DFT results

PBE gives Li (Im-3m, no. 229) (initialized in the I-43d phase) a volume of 20.3 A^3/atom. In experiments on it, the volume is 21.05 Å³/atom (20 K, diffraction). r2SCAN predicts that NiPtZn2 (P4/mmm, no. 123) has a volume of 12.9 A^3/atom. GFN1-xTB (tight binding) predicts that GaAlAs2 (P3m1, no. 156) has a volume of 22.8 A^3/atom. PBE gives Tl4GaCl5 (I4) a volume of 33.9 A^3/atom. PET-MAD-S 1.6 (machine-learned potential) gives NbMo3 (P4/mmm, no. 123) a volume of 16.2 A^3/atom. r2SCAN+U predicts that CsCo(SO4)2 (P-1) has a volume of 15.1 A^3/atom. HSEsol gives RbTlTa2O6 (Fm-3m, no. 225) a volume of 12.8 A^3/atom. PBE gives Tl7Ga2Cl11 (P1) a volume of 37.6 A^3/atom. PBEsol predicts that Sr2ZrTiO6 (I4/m, no. 87) (biaxially strained by +1.5% in the (110) plane) has a volume of 13.0 A^3/atom. r2SCAN gives ScTiCr2B6 (Amm2, no. 38) (ISPIN = 1) a volume of 8.8 A^3/atom. r2SCAN+rVV10 gives HI (P4_2/n, no. 86) a volume of 27.9 A^3/atom. Experimentally, HI (C2/c) has a volume of 28.91 Å³/atom (diffraction). PET-OMAD-S (machine-learned potential) gives NaLi3F4 (Pm-3m, no. 221) a volume of 9.5 A^3/atom. rev-vdW-DF2 predicts that BN (P6_3/mmc, no. 194) has a volume of 5.4 A^3/atom. Experimentally, BN (F-43m) has a volume of 5.91 Å³/atom (diffraction). optB88-vdW gives rock-salt SrS a volume of 27.5 A^3/atom. In the lab, it shows a volume of 27.14 Å³/atom (diffraction). r2SCAN gives half-Heusler TiCoSb a volume of 16.7 A^3/atom. PET-OMat-S (machine-learned potential) predicts that InGa2AlAs4 (I-42m, no. 121) has a volume of 25.1 A^3/atom.